DFT results

InHg3AgTeS4 in P1, #1; r²SCAN+rVV10; volume per atom: 27 A^3/atom
RuRh3Ga4 in P4/mmm; rMS-RPBEl; volume per atom: 14 A^3/atom
Nb2WRe5N12 in Amm2; r²SCAN; volume per atom: 11 A^3/atom
MoBa2O3F4 in Cc, #9; r²SCAN; volume per atom: 16 A^3/atom
Zr2CAs in P63/mmc, #194; r²SCAN; volume per atom: 16 A^3/atom
Mo2Re2TaTi in Pm, #6, 2/2 superlattice; PET-OMAD-S (machine-learned potential); volume per atom: 16 A^3/atom
CoAsO4 in C2/m, #12; r²SCAN+D3(BJ); volume per atom: 10 A^3/atom
Ru2VZr in Fm-3m, #225; HISS; volume per atom: 15 A^3/atom
RhPt5 in C2/m; HSEsol; volume per atom: 15 A^3/atom
CsNa2CrH6 in Pnnm; r²SCAN; volume per atom: 14 A^3/atom
SiGe7 in P-4m2, at 6 GPa; PET-OMat-S (machine-learned potential); volume per atom: 22 A^3/atom
Ir2MoHg in P4/mmm, #123; r²SCAN; volume per atom: 16 A^3/atom
Mg3P2 in C2/m, #12; HSE06; volume per atom: 20 A^3/atom [experiment: Mg3P2 (Pn-3m): volume 20.75 Å³/atom (diffraction)]
ZrMoN in P4/nmm, at 4 GPa; PBEsol; volume per atom: 13 A^3/atom
TaIn2RbCl8 in P2/m, #10; r²SCAN+rVV10; volume per atom: 30 A^3/atom
ordered Mg0.5Zn0.5O in Cm, #8, biaxial ε∥ = +0.8%, (001) plane; rigid-ion Morse (force field); volume per atom: 12 A^3/atom
CuNi8 in I4/mmm, #139; r²SCAN; volume per atom: 11 A^3/atom
Mo2H in C2/m, #12; PBEsol; volume per atom: 11 A^3/atom
PtAl4Si in P4/mmm; r²SCAN; volume per atom: 17 A^3/atom
Zn2Sr3K in P4mm, #99; SevenNet-0 (machine-learned potential); volume per atom: 41 A^3/atom
AgNiPt2 in R-3m, #166; EAM (force field); volume per atom: 14 A^3/atom
CoSi in R-3m; GAM; volume per atom: 12 A^3/atom
IrNiSe4 in C2/m, #12; r²SCAN+rVV10; volume per atom: 19 A^3/atom
AlHfSc in I4mm, #107; r²SCAN; volume per atom: 20 A^3/atom
Hg2Cd3S3Te2 in I-4m2, #119, +2.4% axial strain in the [001] direction; SevenNet-0 (machine-learned potential); volume per atom: 30 A^3/atom
NbZrBaSe5 in P-1, #2; r²SCAN; volume per atom: 29 A^3/atom
Heusler SnPd2Ti in Fm-3m, #225; PBEsol; volume per atom: 16 A^3/atom
TaAs2 in C2/m, #12; PET-OMAD-S (machine-learned potential); volume per atom: 18 A^3/atom
PdMnCo2 in P4/nmm, #129; r²SCAN (remark: doubtful); volume per atom: 13 A^3/atom
2H-CuScO2 in P63/mmc, #194, -1% axial strain in the [0001] direction; rigid-ion Morse (force field); volume per atom: 13 A^3/atom [experiment: unstrained CuScO2 (P63/mmc): volume 12.74 Å³/atom (290 K, diffraction)]
NpAg3Br6Cl2 in C2/m, #12; r²SCAN+rVV10; volume per atom: 28 A^3/atom
ThTe2Cl2 in C2/m; HSE06; volume per atom: 38 A^3/atom